First-principles data

formula & space group & theory & result & measured \\
\hline
orthorhombic FrPH$_4$ & #63 & r2SCAN shifted to the HSE06 gap & static refractive index n(0) 1.69; ion-clamped dielectric constant 2.86; n(589 nm) 1.75; Δn (long-wavelength limit) 0.077; Δn at 589 nm 0.121; reciprocal dispersive power 14 & - \\
SnO & Pmn21 & r2SCAN+rVV10 shifted to the HSE06 gap & static refractive index n(0) 2.48; ion-clamped dielectric constant 6.15; n(589 nm) 2.73; Δn (long-wavelength limit) 0.285; Δn at 589 nm 0.438; absorption threshold for vertical transitions at α = 1 μm⁻¹ 2.77 eV & SnO (P4/nmm): refractive index 2.78 (at 589 nm) \\
tetragonal Rb$_2$OsBr$_5$Cl & #107 & r2SCAN+rVV10 shifted to the HSE06 gap & static refractive index n(0) 2.03; ion-clamped dielectric constant 4.12; n(589 nm) 2.21; Δn (long-wavelength limit) 0.067; Δn at 589 nm 0.167; absorption threshold for vertical transitions at α = 1 μm⁻¹ 2.63 eV & - \\
orthorhombic KBrO$_4$ & #62 & r2SCAN shifted to the HSE06 gap & static refractive index n(0) 1.64; ion-clamped dielectric constant 2.69; n(589 nm) 1.66; Δn (long-wavelength limit) 0.014; Δn at 589 nm 0.014; reciprocal dispersive power 52 & - \\
C13H19NO & Cc & r2SCAN+rVV10 shifted to the HSE06 gap & static refractive index n(0) 1.64; ion-clamped dielectric constant 2.69; n(589 nm) 1.66; Δn (long-wavelength limit) 0.058; Δn at 589 nm 0.062; reciprocal dispersive power 51 & - \\
La3GeS6 & Cmc21 & r2SCAN+rVV10 shifted to the HSE06 gap & static refractive index n(0) 2.94; ion-clamped dielectric constant 8.65; n(589 nm) 2.86; Δn (long-wavelength limit) 0.336; Δn at 589 nm 0.447; absorption threshold for vertical transitions at α = 1 μm⁻¹ 0.80 eV & - \\
PrBi2O4I & P4/mmm & r2SCAN shifted to the HSE06 gap & static refractive index n(0) 2.43; ion-clamped dielectric constant 5.90; n(589 nm) 2.60; Δn (long-wavelength limit) 0.145; Δn at 589 nm 0.202; absorption threshold for vertical transitions at α = 1 μm⁻¹ 2.49 eV & - \\
monoclinic InBr$_2$Cl & #5 & r2SCAN+rVV10 shifted to the HSE06 gap & static refractive index n(0) 1.94; ion-clamped dielectric constant 3.77; n(589 nm) 1.99; Δn (long-wavelength limit) 0.033; Δn at 589 nm 0.037; reciprocal dispersive power 24 & - \\
tetragonal RbF$_2$ & #139 & r2SCAN shifted to the HSE06 gap & static refractive index n(0) 1.50; ion-clamped dielectric constant 2.24; n(589 nm) 1.52; Δn (long-wavelength limit) 0.358; Δn at 589 nm 0.413; absorption threshold for vertical transitions at α = 1 μm⁻¹ 4.42 eV & - \\
wolframite-type FeVO$_4$ & #13 & r2SCAN+U shifted to the HSE06 gap & static refractive index n(0) 2.68; ion-clamped dielectric constant 7.19; n(589 nm) 2.94; Δn (long-wavelength limit) 0.307; Δn at 589 nm 0.429; reciprocal dispersive power 7.3 & - \\
Rb4CuAgAs2 & C2/m & r2SCAN+rVV10 shifted to the HSE06 gap & static refractive index n(0) 2.50; ion-clamped dielectric constant 6.24; n(589 nm) 3.03; Δn (long-wavelength limit) 0.364; Δn at 589 nm 0.721; absorption threshold for vertical transitions at α = 1 μm⁻¹ 2.20 eV & - \\
monoclinic BaPTe$_3$ & #14 & r2SCAN+rVV10 shifted to the HSE06 gap & static refractive index n(0) 2.89; ion-clamped dielectric constant 8.36; n(589 nm) 3.69; Δn (long-wavelength limit) 0.124; Δn at 589 nm 0.404; absorption threshold for vertical transitions at α = 1 μm⁻¹ 1.95 eV & - \\
monoclinic Li$_2$CuF$_5$ & #15 & r2SCAN shifted to the HSE06 gap & static refractive index n(0) 1.62; ion-clamped dielectric constant 2.61; n(589 nm) 1.66; Δn (long-wavelength limit) 0.046; Δn at 589 nm 0.064; reciprocal dispersive power 18 & - \\
C13H9ClFNO & Cc & r2SCAN+rVV10 shifted to the HSE06 gap & static refractive index n(0) 1.77; ion-clamped dielectric constant 3.15; n(589 nm) 1.82; Δn (long-wavelength limit) 0.168; Δn at 589 nm 0.193; reciprocal dispersive power 22 & - \\
monoclinic Li$_2$CeNdSe$_4$ & #10 & r2SCAN+rVV10 shifted to the HSE06 gap & static refractive index n(0) 2.34; ion-clamped dielectric constant 5.46; n(589 nm) 2.45; Δn (long-wavelength limit) 0.090; Δn at 589 nm 0.115; absorption threshold for vertical transitions at α = 1 μm⁻¹ 2.59 eV & - \\
monoclinic Zn$_4$V$_2$O$_9$ & #4 & r2SCAN shifted to the HSE06 gap & static refractive index n(0) 2.06; ion-clamped dielectric constant 4.23; n(589 nm) 2.12; Δn (long-wavelength limit) 0.054; Δn at 589 nm 0.063; reciprocal dispersive power 23 & - \\
tetragonal Bi$_3$O$_4$Cl & #123 & r2SCAN shifted to the HSE06 gap & static refractive index n(0) 2.34; ion-clamped dielectric constant 5.47; n(589 nm) 2.44; Δn (long-wavelength limit) 0.111; Δn at 589 nm 0.120; absorption threshold for vertical transitions at α = 1 μm⁻¹ 3.16 eV & - \\
monoclinic K$_2$WCl$_4$F$_2$ & #12 & r2SCAN+U+rVV10 shifted to the HSE06 gap & static refractive index n(0) 1.80; ion-clamped dielectric constant 3.25; n(589 nm) 1.84; Δn (long-wavelength limit) 0.157; Δn at 589 nm 0.189; absorption threshold for vertical transitions at α = 1 μm⁻¹ 3.35 eV & - \\
orthorhombic NaAm(CO$_3$)$_2$ & #26 & r2SCAN shifted to the HSE06 gap & static refractive index n(0) 1.72; ion-clamped dielectric constant 2.96; n(589 nm) 1.75; Δn (long-wavelength limit) 0.148; Δn at 589 nm 0.166; reciprocal dispersive power 30 & - \\
rhombohedral BaPbF$_6$ & #148 & r2SCAN shifted to the HSE06 gap & static refractive index n(0) 1.60; ion-clamped dielectric constant 2.56; n(589 nm) 1.62; Δn (long-wavelength limit) 0.050; Δn at 589 nm 0.052; reciprocal dispersive power 50 & - \\
tetragonal BaSrOTe & #129 & r2SCAN+rVV10 shifted to the HSE06 gap & static refractive index n(0) 2.21; ion-clamped dielectric constant 4.88; n(589 nm) 2.35; Δn (long-wavelength limit) 0.074; Δn at 589 nm 0.125; absorption threshold for vertical transitions at α = 1 μm⁻¹ 2.65 eV & - \\
CrNbMoO6 & C2/c & r2SCAN+U shifted to the HSE06 gap & static refractive index n(0) 2.62; ion-clamped dielectric constant 6.88; n(589 nm) 2.71; Δn (long-wavelength limit) 0.179; Δn at 589 nm 0.463; absorption threshold for vertical transitions at α = 1 μm⁻¹ 1.44 eV & - \\
orthorhombic ordered Zr$_{0.5}$Ti$_{0.5}$O$_2$ & #18 & r2SCAN shifted to the HSE06 gap & static refractive index n(0) 2.24; ion-clamped dielectric constant 5.01; n(589 nm) 2.31; Δn (long-wavelength limit) 0.100; Δn at 589 nm 0.118; reciprocal dispersive power 24 & Zr0.5Ti0.5O2 (Pbcn): refractive index 2.2 (film, at 500 nm) \\
MgTa2O6 & Pbcn & r2SCAN shifted to the HSE06 gap & static refractive index n(0) 2.04; ion-clamped dielectric constant 4.16; n(589 nm) 2.08; Δn (long-wavelength limit) 0.067; Δn at 589 nm 0.072; reciprocal dispersive power 38 & MgTa2O6 (P42/mnm): refractive index 2.18 (along c, direct focusing in a polarizing microscope) \\